Experiments find that Ca5(PO4)3F (apatite, P63/m, Z = 2) has a conventional cell volume of 522.7 Å³.
Experiment gives InGaSe2 (I4/mcm, Z = 4, X-ray diffraction) a conventional cell volume of 409.5 Å³.
Experiment gives CoCO3 (R-3c, hexagonal axes, Z = 6, powder, X-ray diffraction) a conventional cell volume of 281.5 Å³.
Experiment gives CaH2 (Pnma, Z = 4, powder X-ray diffraction) a conventional cell volume of 145.3 Å³.
Experiment gives K2H2RuO5 (P212121, Z = 4, diffraction) a conventional cell volume of 571.1 Å³.
Experiment gives CsUP3O11 (P21/c, 64 atoms per cell, diffraction) a conventional cell volume of 977 Å³.
Experiment gives Ta4Co2C (eta (filled Ti2Ni type), Fd-3m, 112 atoms per cell) a conventional cell volume of 1557 Å³.
Experiments find that LiMgBi (F-43m, Z = 4, experimental value quoted from Pearson's Handbook) has a conventional cell volume of 306.2 Å³.